According to HISS, In4AlP4As [I-4m2, no. 119] (pressurized to 1 GPa) has a calculated VBM–CBM gap of 2.09 eV.
According to evGW@r²SCAN, Hg3ZnSTe3 [R3m, no. 160] ([11-20], [0001] shear strain component = +3.6%) has a calculated VBM–CBM gap of 0.39 eV.
At the HSE06 hybrid DFT level, ScGeNbO6 [P42nm] shows a calculated VBM–CBM gap of 3.65 eV.
According to SOGGA, In3GaP4 [Pmm2, no. 25] has a calculated VBM–CBM gap of 0.81 eV. Experimentally, In0.75Ga0.25P (P63mc) has a band gap of 1.6 eV (nanostructure, 10 K, photoluminescence assigned to band-to-band emission).
According to r2SCAN meta-GGA, AgAu3In [P-1, no. 2] has a calculated VBM–CBM gap of 0.00 eV.
At the HSE06 hybrid DFT level, K3IrO5 [P3121, no. 152] shows a calculated VBM–CBM gap of 2.20 eV.
According to HSE06 hybrid DFT, zinc arsenide [R-3, no. 148] has a calculated VBM–CBM gap of 0.67 eV. In experiments on Zn3As2 (phase not stated), the band gap is 0.9 eV.
At the r2SCAN meta-GGA level, Al2HfN3 [R-3m, no. 166] shows a calculated VBM–CBM gap of 0.00 eV.
At the r²SCAN+rVV10 level, SrB2Se6 [Cmce, no. 64] shows a calculated VBM–CBM gap of 1.69 eV.
According to DFT-LDA, Y6O [P-31m] has a calculated VBM–CBM gap of 0.00 eV.
According to r2SCAN meta-GGA, Nb4WMo3 [I4/mmm, no. 139] (I4/mmm site ordering, fraction of unlike pairs = 42%) has a calculated VBM–CBM gap of 0.00 eV.
At the GW (G0W0@PBE) level, B1 magnesium selenide shows a calculated VBM–CBM gap of 2.96 eV. In the lab, MgSe (zinc blende, F-43m) shows a band gap of 4.05 eV (300 K).
At the HSE06 hybrid DFT level, SrGa2As2 [P21/c, no. 14] shows a calculated VBM–CBM gap of 1.51 eV.
According to rSCAN, TiMn4Al [F-43m, no. 216] ((111) plane strained biaxially by -4.5%, remaining dimensions unchanged) has a calculated VBM–CBM gap of 0.00 eV.
According to DFT-LDA, Ta4AlW5 [P4/mmm, no. 123] has a calculated VBM–CBM gap of 0.00 eV.
At the GAM level, CaAgBi [P63mc, no. 186] (remark: doubtful: it relaxed to a cell whose proportions differ from the given one's by over 8%) shows a calculated VBM–CBM gap of 0.00 eV.
According to r2SCAN meta-GGA, Sr2HgTeO6 [P21/c, no. 14] has a calculated VBM–CBM gap of 1.96 eV.
At the HSE06 hybrid DFT level, UPt2Sn [P63/mmc] (+0.8% biaxial strain in the (0001) plane) shows a calculated VBM–CBM gap of 0.00 eV. In the lab, unstrained UPt2Sn (ZrPt2Al type, P63/mmc) shows a band gap of 0 eV (a metal, no gap).
According to HSE06 hybrid DFT, a random solid solution of LaCu0.875Al0.125O3 [R-3c, no. 167] has a calculated VBM–CBM gap of 1.71 eV.
At the HLE17 level, rhodium(III) bromide [C2/m, no. 12] (pressurized to 2 GPa) shows a calculated VBM–CBM gap of 1.48 eV.
According to HSE06 hybrid DFT, C12H8CuN6O7 [C2/c, no. 15] has a calculated VBM–CBM gap of 3.83 eV.
According to HSE06 hybrid DFT, K3DyY2O6 [C2/m, no. 12] (remark: 4f levels left out) has a calculated VBM–CBM gap of 5.59 eV.
At the HSE06 hybrid DFT level, Sc6WO12 [R-3, no. 148] shows a calculated VBM–CBM gap of 4.49 eV.
According to r2SCAN meta-GGA, MgHfZn6 [Amm2, no. 38] has a calculated VBM–CBM gap of 0.00 eV.